formula; symmetry; system; method; remark; result; observed
RbDyZnTe3; Cmcm; -; DFT (r2SCAN); -; "density 5.51 g/cm³; energy above competing phases -3 meV/atom"; -
pyrite-type NiAs2; -; -; DFT (r2SCAN); -; calculated band gap 0.00 eV; NiAs2 (β, rammelsbergite, marcasite type, Pnnm): band gap = 0.05 eV (ceramic, approximate thermal gap from 400-500 K data, sintered sample, resistivity versus temperature)
Cu3Au-type NbIr3; -; -; DFT (r2SCAN); -; volume 14.8 Å³ per atom; volume = 14.72 Å³/atom (diffraction)
Rb2TlInCl6; Fm-3m; -; r2SCAN+rVV10; -; "density 3.58 g/cm³; energy above competing phases 65 meV/atom; cohesive energy 3.20 eV/atom"; -
BInN2; I-42d; -; DFT (PBEsol); doubtful; lattice thermal conductivity along the c axis at 300 K 21.32 W/(m K); -
BaMgMnN2; P4/nmm; -; DFT (r2SCAN); -; "density 5.36 g/cm³; energy above competing phases 84 meV/atom; cohesive energy 4.02 eV/atom"; -
KAu3S2; P-3m1; -; r2SCAN+rVV10; -; net magnetic moment 0.00 μB per atom; -
ZnAs2; Pna21; -; DFT (r2SCAN); -; formation energy -0.22 eV per atom; ZnAs2 (P21/c): formation enthalpy = -0.145 eV/atom (298 K)
AlAcF6; R-3m; -; hybrid DFT (HSE06); -; calculated least direct gap 9.95 eV; -
Cs2PtHg; Cmcm; -; DFT (PBE); -; "density 7.00 g/cm³; cohesive energy 1.91 eV/atom; states at Fermi level 0.22 per eV per atom"; -
ReCoB; P-62m; -; DFT (r2SCAN); -; "density 14.26 g/cm³; cohesive energy 6.31 eV/atom; states at Fermi level 0.512 per eV per atom"; -
KMgH3; Pm-3m; -1.5% uniaxial strain along [111]; DFT (PBEsol); -; "hole mass (harmonic mean over directions) 0.645 m_e; shear modulus (Hill average) 34.91 GPa; Young's modulus (Hill average) 80.58 GPa; uniaxial stress, positive in tension -1.393 GPa; Poisson's ratio (Hill average) 0.154"; -
CaF2-type CoSi2; -; -; PET-OMat-S (machine-learned potential); -; lowest optical phonon at the zone centre (negative if imaginary) 318.5 cm⁻¹; -
Ti2TaVSi4; Pmm2; neutral point defect Va_{Ta}, 32-atom cell; RPBE; -; density of states within about 0.4 eV of the Fermi level 0.620 states/eV per atom; -
NiO; Fm-3m; -; hybrid DFT (HSE06); -; band gap by HSE06 4.47 eV; band gap = 4.2 eV (probably optical gap)
SbSCl; Pnma; -; a calculation of effective masses (r2SCAN on HSE06+D3's structure, without spin-orbit coupling); -; "hole mass in the lightest direction 0.45 mₑ; hole mass in the heaviest direction 1.17 mₑ; holes' distance to the next band at their edge 0.72 eV; electrons' least distance to the next band, among the states near their edge 0.29 eV; holes' least distance to the next band, among the states near their edge 0.46 eV; limited density-of-states mass of the electrons in r2SCAN 1.22 mₑ"; -
rock-salt CaS; Fm-3m; +1.6% biaxial strain in the (111) plane; DFT (PBEsol); -; "energy relative to the unstrained cell 4.034 meV/atom; mean in-plane stress, positive in tension 1.788 GPa"; -
Li2MgBiH; Immm; -; optB86b-vdW; -; net magnetic moment 0.00 μB per atom; -
SnP3; R-3m; -; DFT (PBEsol); -; resistivity at 300 K 35.9 μΩ cm; -
NiCuAl; P3m1; -; DFT (PBE); -; "density of states within about 0.2 eV of the Fermi level 0.555 states/eV per atom; mean Fermi velocity 4.766 10⁵ m/s; Drude plasma energy (mean over directions) 5.776 eV; Drude plasma energy (in the basal plane) 5.253 eV; Drude plasma energy (along c) 6.700 eV; resistivity times mean free path, ρλ (mean over directions) 9.007 10⁻¹⁶ Ω m²"; -
Li3Ir; Fm-3m; -; DFT (r2SCAN); -; net magnetic moment 0.00 μB per atom; -
B1 ScS; -; -; DFT (PBEsol); -; "density of states within about 0.2 eV of the Fermi level 0.504 states/eV per atom; mean Fermi velocity 7.556 10⁵ m/s; Drude plasma energy (mean over directions) 6.802 eV; resistivity times mean free path, ρλ (mean over directions) 8.462 10⁻¹⁶ Ω m²"; -
LuSeBr; Pmmn; -; HSE06+D3; -; volume 28.1 Å³ per atom; -
KInO2; R-3m; -; DD-r2SCANH with spin-orbit coupling; -; calculated band gap 5.05 eV; -
Mo3Fe9Ga4Al2; Pmmn; -; DFT-LDA; -; formation energy -0.21 eV per atom; -
LiCu2Zn2Ga; P-3m1; -; PET-OMAD, quasi-harmonic to first order, on a structure that the potential relaxed and DFT didn't; -; "mean linear thermal expansion at 300 K by a learned potential 25.9 10⁻⁶/K; thermal expansion along a at 300 K by a learned potential 27.0 10⁻⁶/K; thermal expansion along b at 300 K by a learned potential 27.0 10⁻⁶/K; thermal expansion along c at 300 K by a learned potential 23.7 10⁻⁶/K"; -
Sr2CuSbO6; I4/m; -; DFT (r2SCAN); -; volume 12.2 Å³ per atom; -
TlGaSe2; I4/mcm; on the lattice of TlInSe2; DFT (PBEsol); without LO-TO splitting; highest zone-center phonon frequency 247 cm⁻¹; -
Ga2SiBr6; P-1; -; r2SCAN+D4; -; formation energy -0.76 eV per atom; -
Fe2OsIr; Fm-3m; -; DFT (r2SCAN); -; net magnetic moment 0.00 μB per atom; -
Ba2ClF3; P4/nmm; -; DFT (PBEsol); -; rise of pressure for each kelvin at fixed volume and 300 K by PBEsol 3.32 MPa/K; -
HfPtSi; F-43m; -; RPBE; -; "shear modulus (Hill average) 62.82 GPa; Young's modulus (Hill average) 165.9 GPa; elastic constant C11 214.8 GPa; elastic constant C12 123.5 GPa; elastic constant C44 77.82 GPa"; -